Calculated properties

compound  space group  system  theory  remark  result  experimental value
Fe2Pt7  No. 162  [0001] axis strained uniaxially by +1.5%  PBEsol+SOC  -  net spin moment 0.91 μB per atom  -
Ca3Ni2Ga3  No. 63  -  r2SCAN  -  real part of the dielectric function at 633 nm -5.4; imaginary part of the dielectric constant at a wavelength of 633 nm 14  -
SrGaBi  Pnma  -  r2SCAN+rVV10  -  elastic modulus c44 11.5 GPa; elastic modulus c55 16.2 GPa; elastic modulus c66 32.3 GPa  -
FePt5  No. 65  -  r2SCAN  -  magnetic moment on the iron atom 3.56 Bohr magnetons  -
trigonal TiS2(0001)/cubic Lu2O3(110)  -  -  r2SCAN+rVV10  -  work per unit area to separate the interface into two free surfaces 0.54 J/m^2; d_min (film–substrate) 2.75 Å; interface dipole 0.95 eV  -
monoclinic ZrS3(001)/cubic SnTe(110)  -  -  r2SCAN+rVV10  -  work per unit area to separate the interface into two free surfaces 0.29 J/m^2; d_min (film–substrate) 3.39 Å; interface dipole 0.29 eV  -
Ba5SrO6  No. 12  nitrogen at the oxygen position, 4i site at (0.26, 0, 0.75), under the growth conditions most favorable for the defect  r2SCAN with HSE06 band edges  -  defect formation energy ΔHD,q (q = 0, EF = EV) 1.22 eV; defect formation energy ΔHD,q (q = -1, EF = EV) 3.45 eV  -
film of orthorhombic CaBr2(110) on cubic Si(110), coincidence cell 2  -  -  r2SCAN+rVV10 with HSE06 band edges  -  ΔEv (CaBr2 relative to Si) -2.35 eV; ΔEc (CaBr2 relative to Si) 2.42 eV  -
Ba2Cu2F7  P-1  -  r2SCAN  -  volume per atom 17.0 Å^3/atom  -
La3Rh7P4  No. 12  -  r2SCAN  -  interband part of Im ε(ω) at a photon energy of 3 eV 15; interband part of Im ε(ω) at a photon energy of 5 eV 8.6  -
CdIn4P4Se  No. 160  vacant cadmium site  r2SCAN+rVV10 with HSE06 band edges  further charges may be stable  transition level ε(-1/-2) measured from the VBM 0.67 eV; transition level ε(-1/-2) measured down from the CBM 0.58 eV  -
Pb2RhF7  P21/c  -  r2SCAN  -  electron effective mass m* 2.90 m_0  -
InGeTe3  No. 148  -  r2SCAN+rVV10  -  F_vib including zero-point energy at 50 K 20 meV per atom; F_vib including zero-point energy at 100 K 12 meV per atom; F_vib including zero-point energy at 200 K -17 meV per atom; F_vib including zero-point energy at 298 K -57 meV per atom; F_vib including zero-point energy at 600 K -225 meV per atom; F_vib including zero-point energy at 1000 K -508 meV per atom  -
HfMn4In  F-43m  -  r2SCAN  -  bulk modulus B0 63 GPa  -
Sr4Mg3F14  P-62m  electrons  HSE06 with spin–orbit coupling  -  Seebeck coefficient at 900 K and a carrier concentration of 1e+18 cm⁻³ -554 μV/K; Seebeck coefficient at 900 K and a carrier concentration of 1e+19 cm⁻³ -357 μV/K; Seebeck coefficient at 900 K and a carrier concentration of 1e+20 cm⁻³ -172 μV/K  -
Zr3Au4Zn4  No. 71  -  r2SCAN  -  density of states at the Fermi energy including spin-orbit interaction 0.47 per eV per atom  -
Ta4BeAl  No. 124  -  r2SCAN  -  shear modulus μ 121 GPa; elastic modulus 300 GPa  -
ZrFe2Zn20  No. 227  (100) facet, terminated by half a layer of Fe2Zn2 over Zn  r2SCAN  -  Δz of surface Fe (positive away from the slab center) -0.08 Å; Δz of surface Zn (positive away from the slab center) -0.42 Å  -
La3Ac4Te8  No. 139  -  r2SCAN+rVV10  -  bulk modulus B0 49 GPa  -
Hf2Ge  No. 140  -  r2SCAN  -  volume per atom 19.1 Å^3/atom  -
amorphous zirconium-aluminum-oxygen (18.2 at.% Zr, 18.2 at.% Al and 63.6 at.% O)  -  holes trapped by the film itself  HSE06  this method missed its lab check; a learned potential made the glass  standard deviation over sites of the vertical charge transition level above the VBM, charge +1 to 0 0.27 eV  -
Zn3(TeO3)2Cl2  C2/m  -  r2SCAN+rVV10  -  calculated band-gap energy 2.98 eV  -
TbFe4P12  No. 204  -  r2SCAN  -  C_abs/V of a small sphere in water (400–700 nm) 5.2 μm²/μm³; C_abs/V of a small sphere in water (700–1350 nm) 0.86 μm²/μm³  -
PdPt2Sn6  No. 164  -  r2SCAN  -  g(EF) 0.28 per eV per atom  -
AgBS4O14  No. 14  -  r2SCAN  -  nearest-neighbour S–O distance 1.41 Å; nearest-neighbour B–O distance 1.46 Å; nearest-neighbour Ag–O distance 2.43 Å  -
NaFeP2O8  P-1  -  r2SCAN+U  -  mean Bader charge on sodium atoms 0.91 e; mean Bader charge on iron atoms 2.09 e; mean Bader charge on phosphorus atoms 3.86 e; mean Bader charge on oxygen atoms -1.34 e  -
Fe2Se  No. 63  -  r2SCAN+rVV10  -  nearest-neighbour Fe–Se distance 2.39 Å; shortest Fe–Fe distance 2.46 Å  -
La2NiPd3Al4  P-4m2  -  r2SCAN  -  unscreened Drude plasma energy 4.15 eV; unscreened plasma energy (minimum over polarisation directions) 2.73 eV; lowest volume plasmon energy Ep 12.73 eV; localised surface plasmon Q factor (−ε1/ε2) for 633 nm light 0.69; solar absorptance αs (opaque) 35 %; fraction of daylight transmitted by a 10-nm-thick film 36 %  -
hexagonal MnBi(10-10)/cubic Cs2PbCl6(110)  -  -  r2SCAN+rVV10 with HSE06 band edges  this method failed a lab check: a barrier's change between two metals on one substrate  n-type barrier height 0.138 eV; p-type barrier height 2.28 eV  -
4H SiC(0001)A/rhombohedral LiRhO2(0001)  -  -  r2SCAN+rVV10  -  work per unit area to separate the interface into two free surfaces 3.09 J/m^2; d_min (film–substrate) 1.79 Å; interface dipole 3.12 eV  -
alpha-quartz germanium dioxide  No. 152  vacant oxygen site paired with silicon at the germanium position  HSE06  -  complex binding energy (Si_{Ge}⁰ + Vac_{O}⁰ ⇌ (Si_{Ge}-Vac_{O})⁰, positive if bound) -1.02 eV  -
layered perovskite Ca3Ti2O7  -  -  HSEsol  -  calculated band-gap energy 4.07 eV  band gap = 3.94 eV (single crystal, 300 K, optical absorption)